When Pd5SrP3 [Cmcm, No. 63] is calculated with r²SCAN, the volume is 17.0 Å³/atom. We ran LDA on Au2As [Fm-3m, No. 225] and found that its volume is 19.4 Å³/atom. We ran SevenNet-l3i5 (machine-learned potential) on V3Ca2O8 [C2/m, No. 12] (+0.75% biaxial strain parallel to (001)) and found that its volume is 12.6 Å³/atom. We ran r²SCAN on Sn2Pt2Ba [P4/nmm, No. 129] and found that its volume is 24.3 Å³/atom. When ordered MnIn0.2Al0.8 [P4/mmm, No. 123] is calculated with GGA-PBEsol, the volume is 13.4 Å³/atom. We ran r²SCAN+rVV10 on IrClF4 [P2_1, No. 4] and found that its volume is 16.6 Å³/atom. We ran r²SCAN on Hf2NbAl [Cmcm] and found that its volume is 19.3 Å³/atom. When the random-alloy phase of BaZrxBi1−xO3 (x = 0.25) [Pm-3m, No. 221] is calculated with r²SCAN, the volume is 16.1 Å³/atom. When CdCu2GeTeS3 [Cm, No. 8] is calculated with r²SCAN, the volume is 21.8 Å³/atom. We ran r²SCAN+rVV10 on CdCo2NbP3 [Pm, No. 6] and found that its volume is 14.2 Å³/atom. We ran GGA-PBEsol on La2Sr [I4/mmm, No. 139] and found that its volume is 38.9 Å³/atom. When Ga2Ni6Y3 [Im-3m, No. 229] is calculated with r²SCAN, the volume is 15.8 Å³/atom. When Na4Ag2O [I4/mmm] is calculated with r²SCAN, the volume is 17.9 Å³/atom. When ScNiLa2S5 [Cmc2_1, No. 36] is calculated with r²SCAN, the volume is 20.9 Å³/atom. When InAg2Cu [I4/mmm, No. 139] is calculated with optB86b-vdW, the volume is 16.9 Å³/atom. When ZnMg2O3 [I4/mmm, No. 139] (-0.8% uniaxial deformation along [001]) is calculated with GGA-PBEsol, the volume is 9.5 Å³/atom. We ran r²SCAN+rVV10 on SnRh2Sb [Pmc2_1, No. 26] and found that its volume is 18.3 Å³/atom. We ran GGA-PBEsol on Bi2AuCuTe6 [Cm, No. 8] (+2.4% uniaxial deformation along [001]) and found that its volume is 32.6 Å³/atom. When Ag8ScZr [P4/m, No. 83] is calculated with MS0, the volume is 17.5 Å³/atom. We ran r²SCAN on Sc4SbP2 [Cmcm, No. 63] and found that its volume is 21.4 Å³/atom. We ran r²SCAN on NbCuO4 [P2_1/m, No. 11] and found that its volume is 12.7 Å³/atom. We ran GGA-PBEsol on L12 Co3V (+1% biaxial strain parallel to (111)) and found that its volume is 10.7 Å³/atom. When unstrained Co3V (P6/mmm) is measured, the volume is 11.21 Å³/atom (diffraction). When Cu3Cr [Pm-3m, No. 221] is calculated with PET-OMat-S (machine-learned potential), the volume is 12.7 Å³/atom. We ran r²SCAN on Nb6C [P4/mmm, No. 123] and found that its volume is 16.4 Å³/atom.